Computed values

HfZr3Se6Te2 (space group P3m1), (0001) plane strained biaxially by +0.75%; rev-vdW-DF2; N(E) within ~0.4 eV of E_F 0.239 states/eV per atom
Ba2Pd4Zn3Ga intermetallic (space group P-4m2); r2SCAN meta-GGA; Fermi-level DOS projected onto Ba 5d orbitals (per eV per Ba atom) 0.61; Fermi-level DOS projected onto Pd 4d orbitals (per eV per Pd atom) 0.23; Fermi-level DOS projected onto Zn 3d orbitals (per eV per Zn atom) 0.007; Fermi-level DOS projected onto Ga 4s orbitals (per eV per Ga atom) 0.060; Fermi-level DOS projected onto Ga 4p orbitals (per eV per Ga atom) 0.79
a-Al0.49Hf0.38Zr0.13O1.755; r2SCAN+rVV10 (remark: a learned potential made the glass); mass density (ρ) 6.340 g/cm3; E-modulus 149.257 GPa; ⟨CN_cation⟩ 5.575; avg. bond length 1.990 Å; formation energy -3.482 eV per atom
C15H15ClN2O3 (space group P-1); r2SCAN+rVV10; effective mass of electrons at an angle of 4° to the crystallographic a axis 1.7 mₑ; electron effective mass at 4° from the normal to the ac plane 21 mₑ
SnSi2O6 (space group C2/c); r2SCAN meta-GGA; single-axis rms displacement u_rms (Sn, 298 K) 0.061 Å; single-axis rms displacement u_rms (Si, 298 K) 0.065 Å; single-axis rms displacement u_rms (O, 298 K) 0.085 Å
yttrium zirconium silicide Y2ZrSi2 (space group P4/mbm); r2SCAN meta-GGA; average volume per atom 22.4 A^3/atom
Cs2Rb3KTa2O8 (space group P1); PBE0; E_f -2.29 eV per atom
SrCuZnAl intermetallic (space group R3m); r2SCAN meta-GGA; calculated electronic band gap 0.00 eV
RhPtZnSn intermetallic (space group Pmmm); HSE06 hybrid DFT; lowest zone-center optical phonon frequency (negative if imaginary) 80.94 cm⁻¹
bismuth gallium titanium sulfide BiGaTiS5 (space group P21/m); r2SCAN+rVV10; E_f -0.90 eV per atom
mercury zinc selenide HgZn2Se3 (space group Cc), evaluated at temperature T = 300 K; r2SCAN+rVV10; lattice thermal conductivity κ_L of an individual 100 nm crystallite along the a axis 0.98 W m⁻¹ K⁻¹; lattice thermal conductivity κ_L of an individual 100 nm crystallite along the b axis 0.81 W m⁻¹ K⁻¹; lattice contribution to the thermal conductivity along c within one grain of size 100 nm 1.1 W m⁻¹ K⁻¹
AcBrClF (space group R3m); r2SCAN+rVV10; mean on-site interatomic force constant (IFC) for Ac 156 N/m; mean on-site interatomic force constant (IFC) for Br 54 N/m; mean on-site interatomic force constant (IFC) for Cl 60 N/m; mean on-site interatomic force constant (IFC) for F 86 N/m
C6H14N4O6 (space group P21/c), (100) plane strained biaxially by +1.5%; r2SCANh; calculated minimum vertical band gap 4.451 eV
ScGa(BO3)2 (space group R-3), evaluated at temperature T = 300 K; r2SCAN meta-GGA; frequency below which phonons contribute 50% of κ_L in 100 nm grains 136 cm⁻¹; frequency below which phonons contribute 90% of κ_L in 100 nm grains 300 cm⁻¹
CoPt5 intermetallic (space group Amm2); r2SCAN meta-GGA; DOS at the Fermi level (SOC included) 0.88 per eV per atom; cohesion energy calculated with SO coupling 5.07 eV per atom
RuCo6Ag3 intermetallic (space group P3m1), +1.2% uniaxial strain parallel to [1-100]; GGA-PBEsol; cell parameter a 2.650 Å; lattice parameter c 21.13 Å; calculated density 10.14 g/cm3; average distance from each atom to its closest neighbor 2.476 Å; shortest Co–neighbor distance in the first coordination shell 2.366 Å; maximum first-shell bond length around cobalt 2.741 Å
CoPt intermetallic (space group P-3m1); MACE-MPA-0 (machine-learned potential); E_f 0.00 eV per atom [measured: CoPt (P4/mmm): formation enthalpy = -25 kJ/mol (thermochemical compilation)]
Rh2Sn deposited on Ge(110); r2SCAN meta-GGA; interface energy per unit area 0.09 J m-2
palladium scandium oxide Pd2Sc2O7 (space group Fd-3m); r2SCAN meta-GGA; static relative permittivity 20.2
K3CeP2S8 (space group P21/c); r2SCAN+rVV10; avg. Bader vol. (K) 21.8 Å^3; avg. Bader vol. (Ce) 19.9 Å^3; avg. Bader vol. (P) 9.8 Å^3; avg. Bader vol. (S) 31.8 Å^3
Hf4CoAg (space group P4/mmm), Au substituting for Ag, 1 in 4; PBEsol+SOC; N(E) within ~0.4 eV of E_F 0.734 states/eV per atom; net spin magnetization integrated over the cell 1.98 Bohr magnetons; largest local spin magnetic moment μ_spin 0.641 Bohr magnetons; largest magnitude of the atomic orbital moment μ_L 0.045 Bohr magnetons
Hf2NbSb (space group P4/mmm); r2SCAN meta-GGA; bulk modulus 134 GPa
Al deposited on BeTe(001); r2SCAN meta-GGA; interface energy per unit area 0.70 J m-2
actinium sulfide AcS2 (space group P-1); HSE06 hybrid DFT; calculated electronic band gap 1.43 eV
thallium cerium vanadium chloride TlCeVCl6 (space group P-31c); HSE06 hybrid DFT; calculated electronic band gap 3.75 eV
PH4I (space group P4/nmm); r2SCAN+rVV10; electric field gradient V_zz at P -0.20 ×10²¹ V/m²; (V_xx − V_yy)/V_zz at the P site 0.00; electric field gradient V_zz at H 1.57 ×10²¹ V/m²; (V_xx − V_yy)/V_zz at the H site 0.01; H NQCC (absolute value) 0.109 MHz; position of the highest-frequency peak in the hydrogen NQR spectrum 0.082 MHz
Mg2Rh5GaB2 (space group P4/mbm), neutral B vacancy, B-rich; r2SCAN meta-GGA; formation energy before relaxation 2.07 eV; ΔM_tot 0.0 Bohr magnetons
indium aluminum nitride InAl2N3 (space group I-4m2), (001) plane strained biaxially by -0.5%; GGA-PBEsol; static relative permittivity 10.1
vanadium cobalt silicide VCoSi (space group P63/mmc); r2SCAN meta-GGA; E_f -0.43 eV per atom
Mg4Ag2In5 intermetallic (space group P2/m); r2SCAN meta-GGA; occupation n_4d per Ag atom 9.8; centroid of the occupied Ag 4d PDOS (E_F = 0) -5.59 eV; occupation n_5s per In atom 1.4; centroid of the occupied In 5s PDOS (E_F = 0) -5.35 eV; occupation n_5p per In atom 2.5; centroid of the occupied In 5p PDOS (E_F = 0) -3.07 eV
Y2ZnIn3 intermetallic (space group Pmm2); r2SCAN meta-GGA; real part of the dielectric constant at a wavelength of 633 nm 4.8; imaginary dielectric function ε_2(633 nm) 24
NbCoRu intermetallic (space group Imma), (103) face; r2SCAN meta-GGA; electron work function 4.45 eV